Calculated properties

We ran HSE on Cs$_{2}$TeO$_{3}$ in P321 and found that its calculated band gap E$_{g}$ is 4.7 eV.

When V$_{S}$ in SnCdCu$_{2}$Te$_{2}$S$_{2}$ in Fmm2 (in the growth that favours it most) is calculated with r²SCAN+rVV10 with HSE06 band edges (remark: further charges may be stable), the formation energy in the 0 charge state with the Fermi level at the valence band maximum is 1.15 eV.

We ran r²SCAN+rVV10 on Co$_{2}$IrW in Ama2 and found that its total spin moment m$_{s}$ of the cell is 13.78 μB and its maximum local spin moment is 1.138 μB.

We ran r²SCAN on LaPt4Bi in F-43m and found that its N(E$_{F}$) is 0.39 per eV per atom.

When Nb$_{3}$Se$_{5}$Cl$_{7}$ in P2$_{1}$/m is calculated with r²SCAN+D4, the ΔE$_{f}$ is -1.2 eV per atom.

When PdBe5 in F-43m is calculated with r²SCAN, the Pd 4d orbital occupancy per atom is 9.0 and the occupied Pd 4d band center relative to the Fermi level is -4.58 eV.

We ran N12 on C in Fd-3m (+1.12% shear strain between [001] and [110]) and found that its lowest zone-centre optic mode frequency (negative when imaginary) is 1280 cm⁻¹, its direction-averaged optical dielectric constant is 6.493 and its static refractive index n(0) averaged over directions is 2.548. In the lab, unstrained C (diamond, Fd-3m) shows an electronic permittivity of 5.7 (square of refractive index) and a refractive index of 2.42 (visible light).

We ran r²SCAN on Ti$_{3}$Ca$_{4}$Sr$_{4}$Ge$_{5}$O$_{24}$ (110) in P1 and found that its surface energy is 1.3 J/m2.

When perovskite MnNaF$_{3}$ is calculated with r²SCAN+D3 (remark: in its own antiferromagnetic order), the net magnetic moment μ is 0.0 μ_B/atom.

When Ag$_{2}$KCs$_{3}$Sb$_{2}$ in Pm is calculated with r²SCAN+rVV10, the energy offset between the first and second valence bands is 0.25 eV.

We ran DFT-LDA on Al$_{3}$Y$_{9}$S$_{2}$O in P$\bar{3}$m1 and found that its electronic DOS in a window of about ±0.4 eV centered on the Fermi energy is 0.626 states/eV per atom.

We ran GGA-PBEsol on PdTi$_{5}$ in P2/m and found that its volume per atom is 16 Å³ per atom.

When O substituting for C (site 1 of 2) in Ti6C3N2 in C2/m (1 in 9) is calculated with HSE, the electronic DOS in a window of about ±0.4 eV centered on the Fermi energy is 0.268 states/eV per atom.

We ran r²SCAN on ScYF$_{6}$ in R$\bar{3}$m and found that its ΔE$_{f}$ is -4.1 eV per atom.

We ran PET-MAD-S 1.6 (machine-learned potential) on In$_{3}$Sc$_{2}$Sr in P4/mmm and found that its lowest zone-centre optic mode frequency (negative when imaginary) is 67.44 cm⁻¹.

When Eu3Ga2 in C2/c is calculated with r²SCAN, the CIE 1976 lightness is 76, the a* (CIELAB colour) is 1, the CIE 1976 b* coordinate is 6 and the C* is 6.

When HgSr$_{2}$AsSb in Cmc2$_{1}$ (-0.5% biaxial strain in the (001) plane) is calculated with r²SCAN, the volume per atom is 31 Å³ per atom.

We ran r²SCAN on Y2HfZrAs4 in P2/m and found that its average QTAIM atomic volume of Y is 15.3 Å3, its average QTAIM atomic volume of Hf is 14.6 Å3, its average QTAIM atomic volume of Zr is 14.7 Å3 and its average QTAIM atomic volume of As is 29.1 Å3.

When Ni$_{2}$Sr$_{3}$O$_{6}$ in R$\bar{3}$c (at 300 K) is calculated with r²SCAN+U, the frequency ω at which the normalized cumulative κ$_{L}$ of 100 nm grains reaches 50% is 80 cm⁻¹ and the frequency ω at which the normalized cumulative κ$_{L}$ of 100 nm grains reaches 90% is 208 cm⁻¹.

When Bi$_{2}$RbNaS$_{4}$ in C2 is calculated with TASK, the hole effective mass (harmonic mean over directions) is 1.501 m_e.

When Al$_{2}$O$_{3}$(100) [C2/m] contacted by TiAl$_{3}$(112) [I4/mmm] is calculated with r²SCAN+rVV10 with HSE06 band edges (remark: this method failed a lab check: a barrier's change between two metals on one substrate), the electron Schottky barrier is 2.37 eV and the hole Schottky barrier is 4.27 eV.

We ran WC on L10 PtFe (at 2 GPa) and found that its electronic DOS in a window of about ±0.2 eV centered on the Fermi energy is 0.632 states/eV per atom, its Fermi velocity averaged over the Fermi surface is 5.073 10⁵ m/s, its spin polarisation of the electronic states near the Fermi level is -35.13 %, its maximum local spin moment is 2.807 μB, its magnetocrystalline anisotropy energy E$_{MCA}$ (positive favors an easy axis) is 1.436 meV/atom and its uniaxial magnetocrystalline anisotropy constant K$_{u}$ (positive for easy axis) is 17.09 MJ/m³. As measured, PtFe (L1_0, P4/mmm) at ambient pressure has a magnetic anisotropy constant of 7 MJ/m³ (K1). As measured, PtFe (P4/mmm) has an ordered moment of 2.8 μB (for Fe, by neutron diffraction, on a bulk sample).

We ran r²SCAN+U on a statistically disordered mixed crystal of LaTi$_{0.375}$Sc$_{0.625}$O$_{3}$ in Pnma and found that its ΔE$_{f}$ is -3.8 eV per atom.

When In$_{5}$BrCl$_{4}$ in I4/m is calculated with r²SCAN+rVV10, the mean Bader effective charge Q$_{B}$ of In is 0.76 e, the mean Bader effective charge Q$_{B}$ of Br is -0.71 e and the mean Bader effective charge Q$_{B}$ of Cl is -0.77 e.

When IrTiP in Pnma is calculated with r²SCAN, the unscreened intraband plasma energy is 1.56 eV, the minimum unscreened plasma energy over polarizations is 1.25 eV, the lowest plasmon energy is 22.45 eV, the solar energy absorption of an opaque layer is 46 %, the visible light transmittance of a 10 nm film is 18 % and the width of the hyperbolic region is 0.00 eV.

When Mg2Ni5AlB2 in P4/mbm is calculated with r²SCAN, the closest Ni–B contact distance is 2.03 Å, the closest Mg–B contact distance is 2.48 Å and the closest Ni–Al contact distance is 2.49 Å.

We ran r²SCAN on Ti3NiRhIrGa3 in P-6 and found that its magnitude of the Ga quadrupole coupling constant is 23.3 MHz and its highest Ga NQR frequency is 11.9 MHz.

We ran r²SCAN on MgCu$_{2}$O$_{4}$ in R3m and found that its N(E$_{F}$) is 0.23 per eV per atom.

When CaHfO3 in R-3 is calculated with r²SCAN, the epitaxial strain on GaN(0001) at the optimal symmetry-conserving lattice match is 0.5 %, the area of the smallest interface cell matching the GaN(0001) substrate to within 2% is 26 Å², the ε$_{misfit}$ for the best simple lattice match to GaN(0001) without symmetry breaking is 0.5 % and the epitaxial strain on GaN(0001) (best simple match) is 0.5 %.

We ran HSE on NaKSO$_{4}$ in P3m1 and found that its calculated band gap E$_{g}$ is 7.1 eV.

We ran HSE on TbNiSO$_{7}$H$_{3}$ in Pnma (remark: 4f moments left out) and found that its maximum magnitude of the atomic-sphere moment μ(Ni) is 1.72 μB.

We ran r²SCAN on IrYC$_{2}$ in Amm2 and found that its density of states at the Fermi level with spin-orbit coupling is 0.23 per eV per atom and its cohesive energy E$_{c}$ including the spin-orbit interaction is 6.80 eV per atom.